Calculated properties

Compound & Space group & Case & observed & Functional & V/N [Å³ per atom] \\
\hline
Ta3Ru4Ga & P4/mmm & - & - & DFT-r2SCAN & 15.1 \\
Pb₃S₂Se & #139 & - & - & DFT-r2SCAN & 27.6 \\
A7 Sb & - & biaxially strained by +3% in the (101̄0) plane & unstrained Sb (R-3m): volume = 29.99 Å³/atom (78 K, diffraction) & DFT-HSE06 & 32.4 \\
ScFrPo₂ & #194 & - & - & r2SCAN+rVV10 & 38.8 \\
SnCu₂Y & #194 & - & - & DFT-r2SCAN & 18.6 \\
TmCaKBr₆ & #163 & - & - & r2SCAN+rVV10 & 34.8 \\
AlVO4-type AlPO₄ & - & - & AlPO4 (P3121): volume = 12.86 Å³/atom (diffraction) & DFT-r2SCAN & 10.2 \\
Ga₃PtSc₃ & #12 & - & - & DFT-r2SCAN & 19.0 \\
ZrGe & #194 & - & - & DFT-PBEsol & 20.8 \\
elpasolite CuKCs₂F₆ & - & - & - & DFT-PBEsol & 17.7 \\
Ag₃Pt₂ & #139 & - & - & DFT-r2SCAN & 16.3 \\
PdAu & #187 & - & - & DFT-r2SCAN & 16.2 \\
Ti₃ScN₄ & #194 & - & - & GFN1-xTB (tight binding) & 9.7 \\
HgBaCs₂Sb₂ & #26 & - & - & r2SCAN+rVV10 & 40.5 \\
Cu₂AgIr & #123 & at a pressure of 10 GPa & - & DFT-r2SCAN & 13.0 \\
Cu₄Ba₃Li₃N₄ & #71 & - & - & DFT-r2SCAN & 18.9 \\
MoHfZr₄N₆ & #12 & - & - & DFT-PBEsol & 13.1 \\
Sr₂As₂O₇ & #12 & - & - & DFT-r2SCAN & 16.2 \\
Zr2NbC3 & P63/mmc & - & - & DFT-r2SCAN & 12.4 \\
Mo₃MgS₄ & #2 & - & - & DFT-r2SCAN & 17.7 \\
LiSiC & #164 & - & - & DFT-r2SCAN & 12.5 \\
NaGeAsO5 & C2/c & - & - & DFT-r2SCAN & 10.8 \\
Zn₃Pd₃Mg₅Lu & #44 & - & - & DFT-PBEsol & 16.9 \\
TiCoC2 & P4/nmm & - & - & MACE-MPA-0 (machine-learned potential) & 9.3 \\